Simulation summary

orthorhombic La3NbO7 [Pnma]
functional: r2SCAN
lattice constant a: 7.761 Å
lattice constant b: 11.17 Å
cell length c: 7.683 Å
density: 6.198 g cm⁻³
average nearest-neighbor distance: 2.156 Å
minimum first-shell distance around O: 1.935 Å
measured: a = 7.747, b = 11.149, c = 7.611 Å (diffraction, on the paper's own axes)

MoNi3 [Pmmn], +0.8% biaxial strain in the (001) plane
functional: r2SCAN
lattice constant a: 4.232 Å
lattice constant b: 5.017 Å
cell length c: 4.390 Å
density: 9.693 g cm⁻³
average nearest-neighbor distance: 2.497 Å
minimum first-shell distance around Mo: 2.509 Å
measured: MoNi3 (Pmmn): a = 4.228, b = 5.064, c = 4.448 Å (diffraction, on the paper's own axes)

orthorhombic V6Pd2CuAu [Amm2], uniaxial strain ∥ [001]: -2%
functional: r2SCAN
lattice constant a: 4.304 Å
lattice constant b: 4.307 Å
cell length c: 14.86 Å
density: 9.390 g cm⁻³
average nearest-neighbor distance: 2.573 Å
minimum first-shell distance around Cu: 2.636 Å

monoclinic ordered In0.25Al0.75N [Pm], +1% isotropic strain within the (010) plane
functional: r2SCAN
lattice constant a: 5.241 Å
lattice constant b: 3.176 Å
cell length c: 5.647 Å
density: 4.449 g cm⁻³
average nearest-neighbor distance: 1.920 Å
minimum first-shell distance around N: 1.844 Å

monoclinic C12H12S4 [P2_1/c], under an applied pressure of 6 GPa
functional: r2SCAN+D3(BJ)
lattice constant a: 5.804 Å
lattice constant b: 12.69 Å
cell length c: 12.46 Å
density: 2.061 g cm⁻³
average nearest-neighbor distance: 1.233 Å
minimum first-shell distance around H: 1.085 Å

cubic sodium tungstate
functional: r2SCAN+D3
lattice constant a: 9.035 Å
measured: a = 9.13 Å (spinel, 298 K)

CaSn2S3 [I4/mmm]
functional: HSE06
lattice constant a: 4.088 Å
cell length c: 17.42 Å
density: 4.262 g cm⁻³
average nearest-neighbor distance: 2.847 Å

dolerophanite (copper oxysulfate)
functional: B3LYP
lattice constant a: 9.520 Å
lattice constant b: 6.436 Å
cell length c: 7.895 Å
angle between the a and c axes: 123.84 deg
measured: a = 9.355, b = 6.312, c = 7.628 Å (monoclinic dolerophanite, C2/m setting, x-ray diffraction, on the paper's own axes)

rhombohedral Ti6NO [R-3]
functional: r2SCAN
lattice constant a: 5.124 Å
cell length c: 14.44 Å
density: 4.813 g cm⁻³
average nearest-neighbor distance: 2.056 Å

cubic Ca4Cu [Pm-3m], palladium-on-copper substitution (PdCu), 1/8 substitution
functional: r2SCAN
lattice constant a: 5.700 Å
avg. dopant–NN distance (6 neighbors): 2.831 Å
change in average atomic volume: -0.129 %

monoclinic TaSi7C8 [Cm]
functional: r2SCAN
lattice constant a: 21.20 Å
lattice constant b: 3.113 Å
cell length c: 5.434 Å

cubic copper nitride
functional: optB88-vdW
lattice constant a: 3.825 Å
measured: a = 3.8 Å (cubic)

cubic HfNbCr4 [F-43m]
functional: r2SCAN
lattice constant a: 6.980 Å
density: 9.362 g cm⁻³
average nearest-neighbor distance: 2.607 Å
minimum first-shell distance around Hf: 2.894 Å
maximum distance from Hf to its first-shell neighbors: 3.023 Å

WIr3 [Pm-3m]
functional: r2SCAN
lattice constant a: 3.877 Å
density: 21.67 g cm⁻³
average nearest-neighbor distance: 2.742 Å
min. internuclear distance: 2.742 Å

D022 titanium trialuminide
functional: optB86b-vdW
lattice constant a: 3.831 Å
cell length c: 8.595 Å
measured: a = 3.85 Å (tI8)

coloradoite (mercury telluride)
functional: optB88-vdW
lattice constant a: 6.631 Å
measured: a = 6.463 Å (zincblende, 300 K)

CdGa4P4S [R3m]
functional: HSE06
lattice constant a: 3.891 Å
cell length c: 48.50 Å
density: 4.288 g cm⁻³
average nearest-neighbor distance: 2.371 Å
minimum first-shell distance around Ga: 2.299 Å
maximum distance from Ga to its first-shell neighbors: 2.379 Å

spinel FeCr2S4 [Fd-3m]
functional: rev-vdW-DF2
lattice constant a: 9.827 Å
measured: a = 9.966 Å (daubreeite, spinel type, 298 K, X-ray diffraction)

hexagonal niobium diselenide [P6_3/mmc], silicon-on-selenium substitution (SiSe) (site 2 of 2), 1/32 substitution
functional: r2SCAN+D3(BJ)
lattice constant a: 3.493 Å
cell length c: 24.88 Å
avg. dopant–NN distance (3 neighbors): 2.498 Å
change in average atomic volume: 0.856 %

rhombohedral Co2PdSn4 [R-3m]
functional: r2SCAN
lattice constant a: 4.081 Å
cell length c: 27.36 Å
density: 8.825 g cm⁻³
average nearest-neighbor distance: 2.605 Å
minimum first-shell distance around Pd: 2.683 Å
maximum distance from Pd to its first-shell neighbors: 2.762 Å

tetragonal vanadium pentafluoride [P4/n]
functional: HSE06+D3
lattice constant a: 6.182 Å
density: 2.728 g cm⁻³
average nearest-neighbor distance: 1.716 Å
maximum distance from F to its first-shell neighbors: 1.730 Å

tetragonal Sc3Pd12Al [P4/mmm]
functional: r2SCAN
lattice constant a: 3.962 Å
cell length c: 15.69 Å

tetragonal Ag5Al3 [I4mm]
functional: r2SCAN
lattice constant a: 4.055 Å
cell length c: 16.11 Å

KCu2BiCl6 [P-1]
functional: r2SCAN
lattice constant a: 6.907 Å
lattice constant b: 6.907 Å
cell length c: 8.034 Å